DFT results

- iron selenide FeSe2 (Pbca): r2SCAN formation enthalpy -0.27 eV per atom; vs experiment: FeSe2 (Pnnm): formation enthalpy -108.7 kJ/mol (powder, 298.15 K, assessed thermochemical data)
- platinum bismuth telluride PtBi2Te (R-3m): r2SCAN+rVV10 unscreened Drude plasma frequency ħω_p 7.98 eV, lowest bare plasma energy over all polarisations 7.61 eV, lowest plasmon energy 7.30 eV, plasmonic quality factor −ε_1/ε_2 at 633 nm 1.3, solar absorptance at zero transmittance 20 %, daylight transmittance of a 10 nm film 19 %
- PtTeCl (P42/mmc): r2SCAN+rVV10 interband contribution to ε_2 at 3 eV 7.6, interband contribution to ε_2 at 5 eV 4.8
- NdNiSn intermetallic (Pnma): r2SCAN ħω_p,a 2.5 eV, plasma energy ħω_p in the b direction 3.4 eV, plasma energy along the c axis 2.5 eV
- LaRuAl11 intermetallic (C2/m): r2SCAN main component V_zz of the EFG tensor at La -3.81 ×10²¹ V/m², quadrupole asymmetry parameter for lanthanum 0.41, absolute value of the nuclear quadrupole coupling constant of lanthanum 19.0 MHz, maximum lanthanum nuclear quadrupole resonance (NQR) frequency 3.99 MHz, main component V_zz of the EFG tensor at Ru -0.89 ×10²¹ V/m², quadrupole asymmetry parameter for ruthenium 0.69
- TiO(SO4) (Pnma), (100) surface, ending in O over S, from the bulk band edges: r2SCAN surface ionization energy 8.93 eV
- HfS2 (Fd-3m), N on S's site: r2SCAN with HSE06 band edges N_unpaired (q = +2) 1, N_unpaired (q = +1) 0.00, N_unpaired (q = -1) 0.00
- rock-salt TaC, biaxially strained by -3.6% in the (111) plane: r2SCAN lattice parameter a 4.395 Å, ρ_calc 15.14 g/cm3, average nearest-neighbor distance 2.197 Å, shortest Ta nearest-neighbour distance 2.197 Å, maximum distance from Ta to its first-shell neighbors 2.197 Å, out-of-plane strain normal to (111) 2.572 %; vs experiment: unstrained TaC (face-centred cubic, Fm-3m): a = 4.455 Å, density 14.3 g/cm³
- ZnPSeS2 (C2/m): r2SCAN+rVV10 and r2SCAN average energy of the polar longitudinal-optic modes 24 meV
- benitoite-type BaTiSi3O9(0001)/trigonal BaZnO2(10-10) interface: r2SCAN+rVV10 minimum interfacial distance 1.60 Å, interface dipole barrier 3.05 eV
- cobalt boride Co3B (Pnma): r2SCAN+DMFT at 600 K with a fixed double counting relative resistivity variation (assumed scattering rate 1/τ → 0.1/τ) 24 %, paramagnetic DMFT electronic thermal conductivity at 600 K 18.2 W/mK
- YMg5Rh6 intermetallic (Cmmm): r2SCAN Y 4d electron count per atom (filled states) 2.3, centroid of the occupied Y 4d PDOS (E_F = 0) -2.48 eV, Rh 4d electron count per atom (filled states) 8.8, centroid of the occupied Rh 4d PDOS (E_F = 0) -1.85 eV
- β-ZrMo2O8, absolute temperature 300 K: r2SCAN lattice thermal conductivity along the a axis within a single 100 nm grain 2.0 W/mK, κ_L along b in a single 100 nm grain 1.6 W/mK, single-grain lattice thermal conductivity κ_l (c axis, 100 nm grain) 2.1 W/mK
- ScMgTl2 (P4/mmm): r2SCAN electronic density of states at the Fermi level N(E_F) 0.35 per eV per atom
- CdHg3ZnSTe4 (Cm): r2SCAN atomic volume 31.7 Å^3/atom
- MgRhPt3 (Cmcm): r2SCAN worst-axis ρ_0λ 24.7 ×10⁻¹⁶ Ω m²
- yttrium ruthenium telluride Y5Ru2Te2 (Cmcm): r2SCAN+rVV10 main component V_zz of the EFG tensor at Te 5.54 ×10²¹ V/m², quadrupole asymmetry parameter for tellurium 0.73
- Ti5C4O (I4/m), spin-orbit: if heavy: r2SCAN with the coupling to phonons Sommerfeld coefficient γ (r2SCAN, SOC-corrected where applicable) 8.67 mJ/(mol K²)
- barium zirconium titanium oxide Ba4Zr3TiO12 (I4mm), holes: HSE06 + spin-orbit coupling largest ratio of power factor to scattering time at 300 K 30 ×10¹⁰ W/(m K² s), largest ratio of power factor to scattering time at 600 K 54 ×10¹⁰ W/(m K² s), largest ratio of power factor to scattering time at 900 K 62 ×10¹⁰ W/(m K² s)
- copper indium titanium selenide CuInTiSe3 (Cmcm): r2SCAN average Bader charge of Cu 0.35 e, average Bader charge of In 0.73 e, average Bader charge of Ti 1.69 e, average Bader charge of Se -0.93 e
- Mg3Te2Se (Imm2): r2SCAN+rVV10 net magnetization 0.00 μ_B/atom
- Tb2SnI2 (R-3m): r2SCAN+rVV10 atomic volume 35.0 Å^3/atom
- Na4PbGe2S6 (C2), absolute temperature 300 K: r2SCAN force from third-order IFCs as % of that from second-order IFCs at classical thermal displacements 20, Γ_4ph as a percentage of Γ_total for heat-carrying phonons 12, percentage contribution of tunneling to thermal conductivity 28
- Mg8Ag2Au intermetallic (C2/m): r2SCAN C44 38.1 GPa, C66 23.4 GPa, C15 -10.6 GPa, C25 -0.9 GPa
- Al2AsP (P-4m2), P vacancy (V_{P}): r2SCAN with HSE06 band edges (remark: further charges may be stable) full width at half maximum of the emission band at 300 K for hole capture at charge 0 0.42 eV
- ReInAl2 intermetallic (I4/mmm): PBEsol ρ_calc 9.208 g/cm3, average nearest-neighbor distance 2.822 Å, lattice parameter a 4.018 Å, c lattice constant 7.929 Å, average of the 12 shortest interatomic distances from the Re site 2.829 Å
- potassium palladium fluoride K2PdF4 (C2/m), holes: r2SCAN + spin-orbit coupling (remark: The holes are so heavy that they may hop rather than move in bands, which the calculation assumes) largest ratio of power factor to scattering time at 300 K 3.7 ×10¹⁰ W/(m K² s), largest ratio of power factor to scattering time at 600 K 3.0 ×10¹⁰ W/(m K² s), largest ratio of power factor to scattering time at 900 K 2.4 ×10¹⁰ W/(m K² s)
- Y2CuZn intermetallic (Fm-3m): r2SCAN Y 4d electron count per atom (filled states) 2.4, centroid of the occupied Y 4d PDOS (E_F = 0) -1.88 eV, Cu 3d electron count per atom (filled states) 9.7, centroid of the occupied Cu 3d PDOS (E_F = 0) -3.07 eV, Zn 3d electron count per atom (filled states) 9.9, centroid of the occupied Zn 3d PDOS (E_F = 0) -7.31 eV
- Ba2YCu2InO7 (P4/mmm): r2SCAN electron effective mass 0.96 m_0
- InSH (Pm): HSE06+D3 calculated band gap E_g 2.62 eV
- Cu3Mg2SbO6 (R-3c), mobile electrons: HSE06 + spin-orbit coupling thermopower S with 1e+18 carriers/cm³ at 900 K -575 μV K⁻¹, thermopower S with 1e+19 carriers/cm³ at 900 K -378 μV K⁻¹, thermopower S with 1e+20 carriers/cm³ at 900 K -190 μV K⁻¹
- Y6Sb5Se (C2/m), neutral N interstitial (N_{i}), 36-atom supercell: r2SCAN density of electronic states g(E) within roughly 0.4 eV on either side of the Fermi level 0.182 states/eV per atom